Computed values

MnCu3 (P63/mmc) | DFT-r2SCAN | shear modulus of elasticity: 49.9 GPa | E-modulus: 134 GPa | Poisson's ratio (μ): 0.34 | calculated density: 8.26 g/cm3 | K: 136 GPa | universal anisotropy factor A$_U$: 0.43
La$_5$Ga$_2$Ge (I4/mcm) | DFT-r2SCAN | avg. Bader vol. (La): 27.6 Å³ | avg. Bader vol. (Ga): 30.8 Å³ | avg. Bader vol. (Ge): 36.3 Å³
ordered Sn$_{0.125}$Ge$_{0.25}$Si$_{0.625}$ (R3m) | DFT-r2SCAN | enthalpy of formation: 0.08 eV atom⁻¹
MgO (Fm$\bar{3}$m), N interstitial (N$_{\mathrm{i}}$), optimal growth conditions for forming the defect | r2SCAN with HSE06 band edges | defect formation energy ΔH$_D$,q (q = +2, E$_F$ = E$_V$): 4.72 eV | defect formation energy ΔH$_D$,q (q = +1, E$_F$ = E$_V$): 4.93 eV | defect formation energy ΔH$_D$,q (q = 0, E$_F$ = E$_V$): 7.40 eV | defect formation energy ΔH$_D$,q (q = -1, E$_F$ = E$_V$): 11.33 eV | defect formation energy ΔH$_D$,q (q = -2, E$_F$ = E$_V$): 18.10 eV
Ca$_2$Mg$_2$As$_2$O (I4/mmm) | DFT-r2SCAN | energy separation to the next conduction band at the CBM: 1.19 eV | minimum energy spacing between the highest and second-highest valence bands near the band edge: 0.00 eV | hole effective mass in the lightest direction: 0.40 m₀ | highest hole effective mass in any crystal direction: 4.65 m₀ | energy separation between the VBM and the opposite-spin valence band edge: 0.00 eV | splitting between the top two valence bands at the VBM: 0.00 eV
Li$_6$InN$_3$ (Pnma) | DFT-r2SCAN | net magnetic moment μ: 0.00 Bohr magnetons per atom
MoO$_3$ (P6$_3$/m) | DFT-HSE06 | calculated minimum direct energy gap: 4.45 eV | calculated band gap with SOC: 4.31 eV; vs measured: MoO3 (orthorhombic alpha-MoO3, Pnma): smallest direct gap 3.2 eV (nanostructure, diffuse reflectance spectroscopy); MoO3 (orthorhombic layered, Pnma): band gap 3.0 eV
Sr$_2$CoInO$_5$ (Cmc2$_1$) | r2SCAN+U | B$_0$: 90 GPa
Ni5In3 (Cmmm) | DFT-r2SCAN | calculated band gap: 0.00 eV
Be$_4$IrGa (F$\bar{4}$3m) | MS0 | volume per atom: 9.5 Å3/atom
ordered BaSe$_{0.25}$Te$_{0.75}$ (Cmmm) | revM11 | calculated E$_g$^dir: 6.714 eV
Y$_3$Ru$_2$Al$_9$ (Immm) | DFT-r2SCAN | shortest Al–Al distance: 2.57 Å | first-neighbor distance r(Ru–Al): 2.57 Å | first-neighbor distance r(Y–Ru): 3.01 Å | first-neighbor distance r(Y–Al): 3.12 Å
ordered Sr$_{0.5}$Ca$_{0.5}$ZnF$_4$(101) surface (I$\bar{4}$), terminated by CaF over F, from the bulk band edges | DFT-r2SCAN | valence band maximum below the vacuum level: 7.36 eV
ordered In$_{0.5}$Ga$_{0.5}$As (R3), neutral As interstitial (As$_{\mathrm{i}}$), vs. pure elements, 32 atoms/cell | r2SCAN+rVV10 | ΔE$_f$: 2.37 eV
SrAu9In2 (R-3m) | DFT-r2SCAN | electric field gradient V$_{zz}$ at Sr: 4.93 ×10²¹ V/m² | EFG asymmetry parameter η at the Sr site: 0.00 | magnitude of the Sr quadrupole coupling constant: 36.4 MHz | maximum strontium nuclear quadrupole resonance (NQR) frequency: 6.06 MHz | electric field gradient V$_{zz}$ at In: -0.88 ×10²¹ V/m² | EFG asymmetry parameter η at the In site: 0.00
C$_{10}$H$_7$N$_3$O (P$\bar{1}$) | r2SCAN+rVV10 | conduction-band density-of-states effective mass: 4.7 m₀ | conduction band effective density of states N$_c$ at 300 K: 2.6e+20 per cm³ | energy separation to the next conduction band: 0.29 eV | effective mass of holes: 5.3 m₀ | hole DOS effective mass: 6.9 m₀ | effective valence band density of states (300 K): 4.5e+20 per cm³